formula	symmetry	system	functional	remark	result	observed
Br3 Cl1 Cs2 Hg1	Immm, orthorhombic	(100) biaxial strain, ε = +1%	TASK	-	calculated smallest valence-to-conduction band gap at the same k-point 2.998 eV	-
bismuth tungstate (Bi₂WO₆)	Aea2, orthorhombic	-	evGW0@r2SCAN	-	calculated smallest valence-to-conduction band gap at the same k-point 3.707 eV	-
scandium(III) telluride (Sc₂Te₃)	P2₁/m, monoclinic	(010) face, 4.1 Å thick layer	HSE12s	-	calculated smallest valence-to-conduction band gap at the same k-point 2.096 eV	-
sodium copper arsenide Na₂CuAs	Cmcm, orthorhombic	+2% uniaxial deformation along [001], cell otherwise fixed	TASK	-	calculated smallest valence-to-conduction band gap at the same k-point 1.505 eV	-
strontium yttrium selenide SrY₂Se₄	P2/m, monoclinic	-	DFT-HSE06	-	calculated smallest valence-to-conduction band gap at the same k-point 2.110 eV; shear modulus (VRH average) 27.42 GPa; Hill-averaged Young's modulus 67.59 GPa; Poisson's ratio (Voigt–Reuss–Hill average) 0.232; longitudinal sound speed in the polycrystalline material 4.157 km/s; transverse wave speed c_T in a polycrystalline solid 2.455 km/s	-
gallium yttrium nitride Ga₂Y₃N₅	C2/m, monoclinic	-	GW (G0W0 from PBE)	-	calculated smallest valence-to-conduction band gap at the same k-point 2.448 eV	-
magnesium zinc telluride MgZn₃Te₄	P3m1, trigonal	-	B3PW91	-	calculated smallest valence-to-conduction band gap at the same k-point 2.486 eV	MgZn3Te4 (alloy, F-43m): band gap 2.4 eV (UV-vis-NIR transmittance)
Al3 In4 P6 Sb1	Cm, monoclinic	-	DFT (LDA)	-	calculated smallest valence-to-conduction band gap at the same k-point 1.072 eV	-
Ag1 C1 N1 O1	Cmcm, orthorhombic	(100) biaxial strain, ε_∥ = +2%, ε_⊥ = 0	rVV10	-	calculated smallest valence-to-conduction band gap at the same k-point 1.982 eV	-
germanium selenide (GeSe)	R3̄m, rhombohedral	free-standing 2D crystal, number of layers: 4	WC	-	calculated smallest valence-to-conduction band gap at the same k-point 0.438 eV	GeSe (Pnma): smallest direct gap 1.52 eV (nanostructure, 4 layers, diffuse reflectance)
zinc gallium tin oxide ZnGa₂SnO₆	R3, rhombohedral	[112̄0] axis strained uniaxially by +2%	DFT (LDA)	-	calculated smallest valence-to-conduction band gap at the same k-point 1.866 eV	-
PbSi5	C2/m	+2.4% biaxial strain in the (001) plane	DFT (LDA)	doubtful: the gap is so narrow that the bands may be crossed or inverted	calculated smallest valence-to-conduction band gap at the same k-point 0.052 eV	-
ilmenite-type CuVO₃	R3̄, rhombohedral	[0001] axis strained uniaxially by +3%	DFT-HSE06	-	calculated smallest valence-to-conduction band gap at the same k-point 1.525 eV	-
Ge1 Si1	P6̄m2, hexagonal	(0001) biaxial strain, ε = -0.5%	DFT-HSE06	-	calculated smallest valence-to-conduction band gap at the same k-point 1.258 eV; elastic strain energy 0.786 meV per atom; mean in-plane normal stress in the tension-positive convention -1.113 GPa	-
rubidium calcium magnesium arsenide Rb₂CaMgAs₂	P4̄m2, tetragonal	with the lattice vectors of Rb₂CaMgSb₂	DD-r2SCANH	-	calculated smallest valence-to-conduction band gap at the same k-point 1.786 eV	-
yttrium scandium indium nitride YScInN₃	P3m1, trigonal	(101̄0) biaxial strain, ε_∥ = -2.25%, ε_⊥ = 0	DFT-HSE06	-	calculated smallest valence-to-conduction band gap at the same k-point 3.066 eV	-
InAl6P7	Imm2	on the lattice of InGa6P7	r2SCAN+D3(BJ)-ATM	-	calculated smallest valence-to-conduction band gap at the same k-point 1.627 eV	-
barium lanthanum tin oxide BaLa₂SnO₆	R3, rhombohedral	+3% uniaxial deformation along [0001], cell otherwise fixed	DFT-PBEsol	-	calculated smallest valence-to-conduction band gap at the same k-point 3.264 eV	-
orthorhombic cesium lead bromide	-	(010) biaxial strain, ε = -1.5%	HSE06@PBE	-	calculated smallest valence-to-conduction band gap at the same k-point 3.744 eV	-
cesium palladium chloride CsPdCl₃	Ibam, orthorhombic	-	TASK	-	calculated smallest valence-to-conduction band gap at the same k-point 1.934 eV	-
Ba1 Mg2 O8 P2	P3̄, trigonal	-	DFT-HSE06	-	calculated smallest valence-to-conduction band gap at the same k-point 6.683 eV	-
Mg3CdSSeTe2	Cm	at 2 GPa	DFT-HSE06	-	calculated smallest valence-to-conduction band gap at the same k-point 2.469 eV	-
indium gallium aluminum phosphide In₃Ga₂Al₂P₇	R3m, rhombohedral	-	DFT (LDA)	-	calculated smallest valence-to-conduction band gap at the same k-point 0.851 eV	-
Cd3 S1 Te2	Imm2, orthorhombic	-	EV93	-	calculated smallest valence-to-conduction band gap at the same k-point 1.224 eV	-